{"compound": "AgInTe2", "space_group": "No. 115", "method": "GW (G0W0 from HSE06)", "computed band gap [eV]": 0.95, "lab value": "AgInTe2 (I-42d): band gap = 1.03 eV"}
{"compound": "Hf4Mo3", "space_group": "R-3m", "method": "r²SCAN", "density [g/cm³]": 12.64, "mean distance to the nearest neighbour [Å]": 2.817, "lattice constant a [Å]": 4.625, "lattice constant c [Å]": 21.32, "mean distance from the Hf site to its 8 nearest neighbours [Å]": 2.914}
{"compound": "Ta5Al3C", "space_group": "P63/mcm", "method": "r²SCAN", "reflectance (450 nm) [%]": 51, "reflectance (550 nm) [%]": 54, "reflectance (633 nm) [%]": 54, "reflectance (650 nm) [%]": 53}
{"compound": "kieserite-type MgSeO4·H2O", "method": "r²SCAN", "electrons per atom (filled shells, H 1s)": 0.4, "band centre from the valence band top (filled shells, H 1s) [eV]": -6.92, "electrons per atom (filled shells, Se 4p)": 1.4, "band centre from the valence band top (filled shells, Se 4p) [eV]": -5.29, "electrons per atom (filled shells, O 2p)": 5.0, "band centre from the valence band top (filled shells, O 2p) [eV]": -2.53}
{"compound": "RbCoRhCl6", "space_group": "No. 5", "method": "r2SCAN+U+rVV10", "field gradient Vzz (Rb) [×10²¹ V/m²]": -4.57, "field gradient's asymmetry (Rb)": 0.01, "quadrupole coupling size (Rb) [MHz]": 14.7, "highest NQR line (Rb) [MHz]": 7.37, "field gradient Vzz (Co) [×10²¹ V/m²]": 8.44, "field gradient's asymmetry (Co)": 0.03}
{"compound": "Cs3La2AcSe6", "space_group": "No. 12", "method": "r2SCAN+rVV10 shifted to the HSE06 gap", "refractive index at 589 nm (perpendicular to the ab plane)": 2.26, "refractive index at 589 nm (along b)": 2.37, "refractive index at 589 nm (along a)": 2.37}
{"compound": "Ga2Al3P5", "space_group": "R3m", "system": "+3.6% uniaxial strain along [11-20]", "method": "GGA-PBEsol", "mean electron mass [electron masses]": 0.36}
{"compound": "(041)-oriented GdFeNi2Cu2 surface", "space_group": "No. 65", "method": "r²SCAN", "work function [eV]": 3.85}
{"compound": "GaSb", "method": "r2SCAN+rVV10, harmonic", "remark": "without LO-TO splitting", "top optical phonon [cm⁻¹]": 227, "lab value": "highest zone-centre phonon = 225.6 cm⁻¹ (zinc blende, Raman scattering)"}
{"compound": "alpha-Bi2Mo3O12", "system": "O-site C (C_{O}), Wyckoff 4e, x = 0.38, y = 0.21, z = 0.43", "method": "r2SCAN with HSE06 band edges", "emission width at 300 K (hole capture at charge -2) [eV]": 0.57}
{"compound": "BaSm2CuO5", "space_group": "Pnma", "method": "r2SCAN+U", "largest spin moment within a sphere without 4f moments [μB]": 0.65, "best other order less best altermagnet [meV per magnetic atom]": -1.1}
{"compound": "MgIn12Ga6", "space_group": "R-3", "method": "r²SCAN", "states at the Fermi level per eV per atom of its element (In 5s)": 0.12, "states at the Fermi level per eV per atom of its element (In 5p)": 0.33, "states at the Fermi level per eV per atom of its element (Ga 4s)": 0.10, "states at the Fermi level per eV per atom of its element (Ga 4p)": 0.35}